Computed values

We ran r2SCAN+rVV10 on Cs2Sr3I8 (space group C2/m) and found that its volume is 54 Å³ per atom.
We ran DFT-r2SCAN on Y5Cu2Au3Al15 (space group I4mm) and found that its volume is 19 Å³ per atom.
When Nb$_2$O$_6$Y (space group C2/m, No. 12) is calculated with DFT-r2SCAN, the volume is 14 Å³ per atom.
When CdZn$_5$ (space group P$\bar{6}$2m, No. 189) is calculated with PET-MAD-S 1.6 (machine-learned potential) (remark: doubtful: it relaxed to a cell whose proportions differ from the given one's by over 8%), the volume is 16 Å³ per atom.
We ran r2SCAN+D3(BJ) on Ag2S3 (space group R-3m) and found that its volume is 18 Å³ per atom.
We ran DFT-r2SCAN on Li$_4$MgN$_6$Si$_2$Sr$_2$ (space group C2/m, No. 12) and found that its volume is 12 Å³ per atom.
When Ba2ZnTe2F2 (space group P-4m2) is calculated with DFT-PBEsol, the volume is 26 Å³ per atom.
We ran rVV10 on Bi2Te3-type In$_2$Te$_3$ (space group R$\bar{3}$m, No. 166) and found that its volume is 32 Å³ per atom. As measured, In2Te3 (F-43m) has a volume of 35.18 Å³/atom (diffraction).
We ran DFT-r2SCAN on IrInGe (space group Pnma) and found that its volume is 17 Å³ per atom.
When VFe2AlB4 (space group Pmmm) is calculated with DFT-r2SCAN, the volume is 9 Å³ per atom.
When Ba$_2$MgSi$_4$Zn$_3$ (space group P$\bar{4}$m2, No. 115) is calculated with DFT-r2SCAN, the volume is 21 Å³ per atom.
We ran DFT-PBEsol on CCr$_4$Ge$_2$N (space group P$\bar{3}$m1, No. 164) (no spin) and found that its volume is 11 Å³ per atom.
When Na$_2$O$_3$Zr (space group C2/m, No. 12) (no spin) is calculated with r2SCAN+U, the volume is 12 Å³ per atom.
We ran DFT-r2SCAN on W2OsN (space group P-6m2) and found that its volume is 13 Å³ per atom.
We ran DFT-r2SCAN on NbVPt6 (space group P4/mmm) and found that its volume is 15 Å³ per atom.
When Ti5Ta3Al2B8C2 (space group P63/mmc) is calculated with DFT-r2SCAN, the volume is 11 Å³ per atom.
We ran DFT-r2SCAN on CuNiZr$_4$ (space group I422, No. 97) and found that its volume is 19 Å³ per atom.
When AsIn$_3$S$_3$ (space group Cm, No. 8) (+4.5% uniaxial strain along [001]) is calculated with DFT-PBEsol, the volume is 28 Å³ per atom.
We ran DFT-r2SCAN on Bi$_{25}$O$_{40}$V (space group C2, No. 5) and found that its volume is 17 Å³ per atom.
We ran DFT (LDA) on Ag$_2$BaSe$_4$Si (space group I$\bar{4}$2m, No. 121) (+1% biaxial strain in the (001) plane) and found that its volume is 25 Å³ per atom.
When F$_3$H$_2$P (space group Cmcm, No. 63) (at 1.5 GPa) is calculated with r2SCAN+D3(BJ) (remark: doubtful: it relaxed to a cell whose proportions differ from the given one's by over 8%), the volume is 10 Å³ per atom.
When rock-salt ScSe (space group Fm-3m) (+2% biaxial strain in the (001) plane) is calculated with DFT (LDA), the volume is 20 Å³ per atom. In experiments on unstrained ScSe (Fm-3m), the volume is 20.09 Å³/atom (diffraction).
When Ti2MoPt (space group Fm-3m) is calculated with DFT (LDA), the volume is 15 Å³ per atom.
We ran EAM (force field) on CoCuMo (space group P4/nmm, No. 129) and found that its volume is 13 Å³ per atom.